{"compound": "monoclinic CsV₃Se₂S", "space_group": "P2₁/m", "method": "r2SCAN+D4", "bulk modulus B [GPa]": 28}
{"compound": "trigonal CsNaTcBr₆", "space_group": "P3̄1c", "method": "r2SCAN+rVV10", "effective hole mass parallel to the ab plane [m_e]": 9.9, "mh* along c [m_e]": 12}
{"compound": "orthorhombic CBrF₃", "space_group": "Cmc2₁", "method": "DFT-HSE06", "theoretical bandgap [eV]": 6.4}
{"compound": "α-BaZn2As2", "space_group": "Pnma", "method": "r2SCAN+SOC", "remark": "The undoped crystal's own electrons and holes change the coefficient by 10 μV/K or more up to 10¹⁸ per cm³ at 600 K and up to 10¹⁹ at 900 K, and the second set's often at heavier doping and lower temperature too. Those values, of which some even have their sign reversed, hang on the gap, and on giving electrons and holes the same relaxation time. r2SCAN usually makes a gap too narrow. HSE06 gives these bands a gap of 0.72 eV", "undoped a-axis Seebeck coefficient at 300 K [uV/K]": 546, "undoped a-axis Seebeck coefficient at 600 K [uV/K]": 238, "undoped a-axis Seebeck coefficient at 900 K [uV/K]": 169, "Seebeck coefficient Sb of the undoped material at 600 K [uV/K]": -401, "Seebeck coefficient Sb of the undoped material at 900 K [uV/K]": -303}
{"compound": "tetragonal Ni₆ZnGe", "space_group": "P4/mmm", "method": "DFT-PBEsol", "volume per atom [A^3/atom]": 11}
{"compound": "BaTiIrO6", "space_group": "P312", "method": "DFT-r2SCAN", "elastic stiffness C11 [GPa]": 190, "elastic stiffness C12 [GPa]": 97.8, "elastic stiffness C13 [GPa]": 60.4, "elastic stiffness C33 [GPa]": 113, "elastic stiffness C44 [GPa]": 33.6, "elastic stiffness C15 [GPa]": -16.9}
{"compound": "hexagonal ZrFe₃", "space_group": "P6₃/mmc", "method": "DFT-r2SCAN", "mean Bader charge on zirconium atoms [e]": 1.44, "mean Bader charge on iron atoms [e]": -0.48}
{"compound": "cubic CsK₃AuCl₃", "space_group": "Pm3̄m", "method": "DFT (LDA)", "mean electronic dielectric constant ε∞": 2.901, "long-wavelength refractive index n∞ averaged over polarisation directions": 1.703, "birefringence (ne − no)": 0.000}
{"compound": "monoclinic Mg₂Te₃O₈", "space_group": "C2/c", "system": "electrons in the conduction band", "method": "HSE06+SOC", "Seebeck coefficient α for a doping density of 1e+18/cm³ at 900 K [uV/K]": -772, "Seebeck coefficient α for a doping density of 1e+19/cm³ at 900 K [uV/K]": -574, "Seebeck coefficient α for a doping density of 1e+20/cm³ at 900 K [uV/K]": -375, "Seebeck coefficient α for a doping density of 1e+21/cm³ at 900 K [uV/K]": -175}
{"compound": "orthorhombic BaCa₂PdO₅", "space_group": "Immm", "method": "r2SCAN+SOC", "remark": "The undoped crystal's own electrons and holes change the coefficient by 10 μV/K or more up to 10²⁰ per cm³ at 300 K, up to 10²¹ at 600 K and up to 10²¹ at 900 K, and the second set's often at heavier doping and lower temperature too. Those values, of which some even have their sign reversed, hang on the overlap, and on giving electrons and holes the same relaxation time. r2SCAN can close a real gap. HSE06 gives these bands a gap of 1.29 eV", "undoped Seebeck coefficient at 300 K in the density-of-states scattering model [uV/K]": -79, "undoped Seebeck coefficient at 600 K in the density-of-states scattering model [uV/K]": -111, "undoped Seebeck coefficient at 900 K in the density-of-states scattering model [uV/K]": -152}
{"compound": "triclinic CoCr₃RhO₁₂", "space_group": "P1̄", "method": "r2SCAN+U", "theoretical direct gap Eg^dir [eV]": 0.14, "theoretical Eg^SOC [eV]": 0.11}
{"compound": "cubic NaCaFeAmO₆", "space_group": "F4̄3m", "method": "r2SCAN+U", "size of the spin moment per iron atom with spin-orbit interaction included [μ_B]": 3.78, "size of the spin moment per americium atom with spin-orbit interaction included [μ_B]": 3.23, "total spin magnetic moment with spin-orbit coupling [μB per formula unit]": 7.84}
{"compound": "cubic SnF₃(100) deposited on cubic silicon(100)", "method": "r2SCAN+rVV10", "minimum distance across the interface d_min [Å]": 1.65}
{"compound": "orthorhombic Ca₅Te₄S", "space_group": "Immm", "system": "p-type carriers", "method": "r2SCAN+SOC", "Seebeck coefficient α for a doping density of 1e+18/cm³ at 900 K [uV/K]": 569, "Seebeck coefficient α for a doping density of 1e+19/cm³ at 900 K [uV/K]": 373, "Seebeck coefficient α for a doping density of 1e+20/cm³ at 900 K [uV/K]": 196, "Seebeck coefficient α for a doping density of 1e+21/cm³ at 900 K [uV/K]": 70}
{"compound": "orthorhombic Sn₂IF₃", "space_group": "Cmcm", "method": "DFT-r2SCAN", "number of electrons in occupied 2p states per F atom": 5.6, "occupied F 2p band centre relative to the VBM [eV]": -5.32}
{"compound": "rock-salt YSe", "method": "PET-OMat-S (machine-learned potential)", "volume per atom [A^3/atom]": 24, "measured": "volume = 23.76 Å³/atom (diffraction)"}